First-principles data

With HSE06 hybrid DFT, we obtain for AgAl3As2Te2 [P-4m2] a calculated band-gap energy of 1.56 eV.
Calculations on TeO3 [R-3c] with HSE06 hybrid DFT yield a calculated band-gap energy of 2.92 eV. Experimentally, it has an optical gap of 3.1 eV (at an unstated temperature, by diffuse reflectance).